1. Cu2NbNdO8Sr2 (I4/mcm): HSE (remark: 4f levels left out) theoretical VBM–CBM gap 2.60 eV
2. AuSnTe3Y (P2_1/m): HSE theoretical VBM–CBM gap 0.98 eV
3. hafnon (hafnium silicate): DD-r²SCANH with spin-orbit coupling theoretical VBM–CBM gap 8.62 eV; vs experimental value: HfSiO4 (amorphous): band gap = 6.0 eV
4. AlB2N3 (I-4m2), biaxial ε_∥ = +2.25%, (110) plane: HSE theoretical VBM–CBM gap 4.22 eV
5. β-copper pyrovanadate: HSE theoretical VBM–CBM gap 3.57 eV; vs experimental value: band gap = 2.22 eV (powder, diffuse reflectance)
6. Br3GeIn (Cmcm): r²SCAN+rVV10 theoretical VBM–CBM gap 1.97 eV
7. MgPtTe2 (Immm): r²SCAN+rVV10 theoretical VBM–CBM gap 0.00 eV
8. VCoSiGe (Pmm2), 1 + 1 superlattice: HSE theoretical VBM–CBM gap 0.00 eV
9. C23H32O6 (P1): HSE theoretical VBM–CBM gap 4.77 eV
10. Mn3Sn (Pm-3m): r²SCAN theoretical VBM–CBM gap 0.00 eV; vs experimental value: Mn3Sn (P63/mmc): band gap = 0 eV (a metal, no gap)
11. RuPd5GeSi2 (Amm2), (110) surface, 5.2 Å film: GGA-PBEsol theoretical VBM–CBM gap 0.00 eV
12. C13H9AlBCl6N (P-1): HSE theoretical VBM–CBM gap 2.52 eV
13. Bi2O8PuTl (C2/m): HSE theoretical VBM–CBM gap 1.27 eV
14. O16Sr2Ti7 (R-3): GW (G0W0@r²SCAN) theoretical VBM–CBM gap 4.16 eV
15. Mn2S6Ta (C2/m), moments aligned ferromagnetically: HSE06+D3(BJ) theoretical VBM–CBM gap 0.00 eV
16. Cr3V2 (I4/mmm), biaxial ε_∥ = -1%, (001) plane: GGA-PBEsol theoretical VBM–CBM gap 0.00 eV